Calculations on Y4CNS2 (P-3m1, #164) with r²SCAN yield a volume of 18.5 Å³/atom. With r²SCAN, we obtain for LuNbC2 (R-3m) a volume of 12.5 Å³/atom. Calculations on Ti4CN3 (R-3m, #166) with GGA-PBEsol yield a volume of 9.4 Å³/atom. Experimentally, YNiSb (F-43m) has a volume of 20.96 Å³/atom (diffraction). Calculations on YNiSb (P63/mmc, #194) with GGA-PBEsol yield a volume of 20.4 Å³/atom. Calculations on CaCuAsF (P4/nmm, #129) (+1% uniaxial strain along [100]) with r²SCAN yield a volume of 16.4 Å³/atom. As measured, K2S2O5 (P21/m) has a volume of 17.50 Å³/atom (diffraction). With r²SCAN, we obtain for K2S2O5 (P21/m, #11) a volume of 17.6 Å³/atom. Calculations on Sr8Al7 (P213, #198) with r²SCAN yield a volume of 34.6 Å³/atom. Calculations on CsRb2InBr3Cl (Pm, #6) (-0.8% biaxial strain in the (001) plane) with r²SCAN yield a volume of 40.7 Å³/atom. With PET-OMAD-S+D3(BJ) (machine-learned potential), we obtain for 1T-hafnium disulphide a volume of 20.3 Å³/atom. Calculations on Ta5Ru (Cmmm, #65) (+4.5% uniaxial strain along [100]) with BEEF-vdW yield a volume of 17.8 Å³/atom. Calculations on CaY2Pt3 (P4/mmm) with N12 yield a volume of 20.7 Å³/atom. Calculations on TlNpO(PO4) (C2/c) with r2SCAN+U yield a volume of 16.0 Å³/atom. With HSE, we obtain for Y2ScZn (P4mm) a volume of 26.5 Å³/atom. With vdW-DF-cx, we obtain for CaMg3H4As4 (P2) a volume of 18.6 Å³/atom. With r2SCAN+rVV10, we obtain for La4As3Se (I4/mmm) a volume of 29.1 Å³/atom. With HSE12s, we obtain for MnSn4 (Fmmm, #69) a volume of 26.8 Å³/atom. Calculations on Cd2Zn2S3Se (Cmm2, #35) with GGA-PBEsol yield a volume of 22.7 Å³/atom. Calculations on LiAgO2 (Pmna, #53) with HSE yield a volume of 11.5 Å³/atom. Calculations on tellurium disulfide (TeS2) (C2, #5) (+2.4% biaxial strain in the (100) plane) with r2SCAN+D3(BJ) yield a volume of 27.3 Å³/atom. Calculations on Y4NiCu3 (P4/mmm) with GGA-PBEsol yield a volume of 19.7 Å³/atom. Calculations on Rb3K3BaHfNb6O21 (P1, #1) with r²SCAN yield a volume of 13.5 Å³/atom. Calculations on Ag2AuZn2 (Immm) with r²SCAN yield a volume of 16.6 Å³/atom. When TbAl2Ge2 (P-3m1) is measured, the volume is 20.72 Å³/atom (diffraction). With r²SCAN, we obtain for TbAl2Ge2 (P-3m1, #164) a volume of 20.7 Å³/atom. With r²SCAN, we obtain for Ni2NbSi (R-3m, #166) a volume of 12.5 Å³/atom. Calculations on SrNi2P2 (I4/mmm, #139) (+1.2% biaxial strain in the (110) plane) with HSE yield a volume of 16.9 Å³/atom. Calculations on LiGeSbTe3 (P3m1, #156) with r²SCAN yield a volume of 28.3 Å³/atom. With r²SCAN, we obtain for YCu3O3 (Pccn, #56) a volume of 13.6 Å³/atom. Calculations on Sn2Si2CGe3 (Cm, #8) with r²SCAN yield a volume of 21.5 Å³/atom. With PET-OMAD-S (machine-learned potential), we obtain for GaAl2N2As (P21) a volume of 13.8 Å³/atom. Calculations on IrNiCu2 (C2/m, #12) (+2% biaxial strain in the (100) plane) with HSE yield a volume of 12.5 Å³/atom. With GGA-PBEsol, we obtain for OsBi6O12 (R-3, #148) (at 8 GPa) a volume of 13.9 Å³/atom. Calculations on Sr2PdZnGa2 (Ibam, #72) with r²SCAN yield a volume of 24.4 Å³/atom.